Computed values

r2SCAN+rVV10 gives Mg2PdSb (Fm-3m) a volume of 19.1 Å³/atom.

r2SCAN+rVV10 predicts that monoclinic La$_{4}$O$_{5}$Se$_{2}$ (C2/m) has a volume of 19.2 Å³/atom.

Experiment gives BaMoO4 (I41/a) a volume of 16.67 Å³/atom (298 K, diffraction). DFT (r2SCAN) gives BaMoO4 (P-6) a volume of 20.4 Å³/atom.

In experiments on unstrained BAs (F-43m), the volume is 13.63 Å³/atom (diffraction). MACE-MPA-0 (machine-learned potential) predicts that cubic boron monoarsenide (+3% [111] uniaxial strain) has a volume of 14.1 Å³/atom.

In the lab, AgAuCl4 (C2/c) shows a volume of 24.88 Å³/atom (diffraction). DFT (PBE) predicts that tetragonal silver tetrachloroaurate (I4/mcm) has a volume of 24.8 Å³/atom.

Experimentally, unstrained GaLi (Fd-3m) has a volume of 14.67 Å³/atom (diffraction). MACE-MPA-0 (machine-learned potential) gives cubic GaLi (Fd$\bar{3}$m) (biaxial ε$_{∥}$ = -2%, (001) plane) a volume of 15.1 Å³/atom.

PBE+D3 predicts that BeBrCl (C2/m) has a volume of 24.5 Å³/atom.

When ZrCl2 (R3m) is measured, the volume is 21.33 Å³/atom (diffraction). r2SCAN+D4 gives 3R-zirconium(II) chloride (R3m) a volume of 21.9 Å³/atom.

PET-OMAD-S (machine-learned potential) gives trigonal N$_{2}$SrZn$_{2}$ (P$\bar{3}$m1) a volume of 13.2 Å³/atom.

Experimentally, AgZr (P4/nmm) at ambient pressure has a volume of 19.85 Å³/atom (diffraction). optB88-vdW gives B11 AgZr (P4/nmm) (at p = 12 GPa) a volume of 18.5 Å³/atom.

r2SCAN+U gives BaSrCo2O5 (P4/mbm) a volume of 13.6 Å³/atom.

DFT (PBE) predicts that orthorhombic AuLiNa (Pnma) has a volume of 21.2 Å³/atom.

r2SCAN+rVV10 predicts that KBa2SbO (Cmcm) has a volume of 30.7 Å³/atom.

DFT (PBEsol) predicts that Heusler InLuPd$_{2}$ (Fm$\bar{3}$m) has a volume of 18.1 Å³/atom.

DFT (PBE) predicts that trigonal CdLu$_{2}$Te$_{5}$Tl$_{2}$ (P3m1) has a volume of 34.8 Å³/atom.

As measured, YIn3 (Pm-3m) at ambient pressure has a volume of 24.33 Å³/atom (diffraction). DFT (r2SCAN) predicts that AuCu3-type YIn3 (Pm-3m) (at 8 GPa) has a volume of 22.2 Å³/atom.